- cubic BP: r²SCAN average atomic volume at 300 K 11.79 A^3/atom, mass density at 300 K 2.94 g cm⁻³, static bulk modulus B_0 170 GPa, K(T = 0 K) 165 GPa, K(T = 300 K) 165 GPa, Cp at 300 K 29.2 J/(mol K) [observed: volume = 11.77 Å³/atom (diffraction), density = 2.97 g/cm³ (cubic, theoretical density), bulk modulus = 169 GPa, heat capacity = 29.6 J/(mol K) (300 K)]
- cuprite Cu₂O: r²SCAN average atomic volume at 300 K 12.81 A^3/atom, mass density at 300 K 6.18 g cm⁻³, static bulk modulus B_0 127 GPa, K(T = 0 K) 124 GPa, K(T = 300 K) 125 GPa, Cp at 300 K 61.8 J/(mol K) [observed: volume = 12.97 Å³/atom (diffraction), density = 6 g/cm³ (cubic), bulk modulus = 111.96 GPa (298 K, adiabatic), heat capacity = 63.64 J/(mol K)]
- Mg2Ge3O8 in C2/m: r²SCAN average atomic volume at 300 K 10.45 A^3/atom, mass density at 300 K 4.82 g cm⁻³, static bulk modulus B_0 158 GPa, K(T = 0 K) 153 GPa, K(T = 300 K) 151 GPa, Cp at 300 K 230 J/(mol K)
- V₂Mg₃O₈ in R-3m: r²SCAN average atomic volume at 300 K 11.09 A^3/atom, mass density at 300 K 3.49 g cm⁻³, static bulk modulus B_0 125 GPa, K(T = 0 K) 121 GPa, K(T = 300 K) 119 GPa, Cp at 300 K 235 J/(mol K) [observed: V2Mg3O8 (orthorhombic, Cmce): density = 3.473 g/cm³ (calculated from unit cell, X-ray)]
- t-ZrO₂: r²SCAN average atomic volume at 300 K 11.45 A^3/atom, mass density at 300 K 5.96 g cm⁻³, static bulk modulus B_0 182 GPa, K(T = 0 K) 175 GPa, K(T = 300 K) 170 GPa, Cp at 300 K 57.9 J/(mol K) [observed: volume = 11.16 Å³/atom (diffraction), density = 6.1 g/cm³ (tetragonal, high-temperature form), heat capacity = 51.6 J/(mol K) (tetragonal, ceramic, 298 K); ZrO2 (phase not stated): bulk modulus = 212 GPa]
- ordered In₀.₅Al₀.₅Sb in I-42d: r²SCAN+rVV10 average atomic volume at 300 K 31.87 A^3/atom, mass density at 300 K 5.02 g cm⁻³, static bulk modulus B_0 52 GPa, K(T = 0 K) 51 GPa, K(T = 300 K) 51 GPa, Cp at 300 K 47.0 J/(mol K)
- Sn₃Ba₄O₁₀ in I4/mmm: r²SCAN average atomic volume at 300 K 15.24 A^3/atom, mass density at 300 K 6.83 g cm⁻³, static bulk modulus B_0 134 GPa, K(T = 0 K) 130 GPa, K(T = 300 K) 126 GPa, Cp at 300 K 360 J/(mol K)
- theta-Al₂O₃: r²SCAN average atomic volume at 300 K 9.46 A^3/atom, mass density at 300 K 3.58 g cm⁻³, static bulk modulus B_0 204 GPa, K(T = 0 K) 199 GPa, K(T = 300 K) 198 GPa, Cp at 300 K 80.0 J/(mol K) [observed: volume = 9.37 Å³/atom (diffraction), density = 3.56 g/cm³ (θ, monoclinic); Al2O3 (R-3c): bulk modulus = 255 GPa; Al2O3 (phase not stated): heat capacity = 79 J/(mol K)]
- CuAu-I Ga₀.₅Al₀.₅As: r²SCAN average atomic volume at 300 K 22.97 A^3/atom, mass density at 300 K 4.46 g cm⁻³, static bulk modulus B_0 74 GPa, K(T = 0 K) 73 GPa, K(T = 300 K) 72 GPa, Cp at 300 K 45.4 J/(mol K)
- Ru₂Gd₂O₇ in Fd-3m: r²SCAN average atomic volume at 300 K 12.30 A^3/atom, mass density at 300 K 7.71 g cm⁻³, static bulk modulus B_0 206 GPa, K(T = 0 K) 201 GPa, K(T = 300 K) 198 GPa, Cp at 300 K 220 J/(mol K)
- ordered Ga₀.₅Al₀.₅N in P3m1: r²SCAN average atomic volume at 300 K 10.99 A^3/atom, mass density at 300 K 4.71 g cm⁻³, static bulk modulus B_0 204 GPa, K(T = 0 K) 199 GPa, K(T = 300 K) 199 GPa, Cp at 300 K 32.8 J/(mol K)
- HfTi3C4 in Pm-3m: r²SCAN average atomic volume at 300 K 10.90 A^3/atom, mass density at 300 K 7.05 g cm⁻³, static bulk modulus B_0 252 GPa, K(T = 0 K) 247 GPa, K(T = 300 K) 244 GPa, Cp at 300 K 144.8 J/(mol K)
- ilmenite-type ZnGeO₃: r²SCAN average atomic volume at 300 K 9.98 A^3/atom, mass density at 300 K 6.19 g cm⁻³, static bulk modulus B_0 191 GPa, K(T = 0 K) 184 GPa, K(T = 300 K) 180 GPa, Cp at 300 K 93.5 J/(mol K)
- tetragonal MoO₂: r²SCAN+U average atomic volume at 300 K 11.65 A^3/atom, mass density at 300 K 6.08 g cm⁻³, static bulk modulus B_0 242 GPa, K(T = 0 K) 236 GPa, K(T = 300 K) 235 GPa, Cp at 300 K 57.9 J/(mol K) [observed: volume = 11.02 Å³/atom (diffraction); MoO2 (P21/c): heat capacity = 55.98 J/(mol K) (298 K); MoO2 (monoclinic, P21/c): density = 6.44 g/cm³]
- RuSi₄P₄ in P1: r²SCAN average atomic volume at 300 K 16.94 A^3/atom, mass density at 300 K 3.67 g cm⁻³, static bulk modulus B_0 128 GPa, K(T = 0 K) 126 GPa, K(T = 300 K) 125 GPa, Cp at 300 K 180.9 J/(mol K)
- zircon-type VScO₄ in I4₁/amd: r²SCAN average atomic volume at 300 K 11.83 A^3/atom, mass density at 300 K 3.74 g cm⁻³, static bulk modulus B_0 164 GPa, K(T = 0 K) 160 GPa, K(T = 300 K) 158 GPa, Cp at 300 K 110.4 J/(mol K) [observed: volume = 11.79 Å³/atom (296 K, diffraction), density = 3600 kg/m³, bulk modulus = 178 GPa (zircon, 300 K, high-pressure powder XRD)]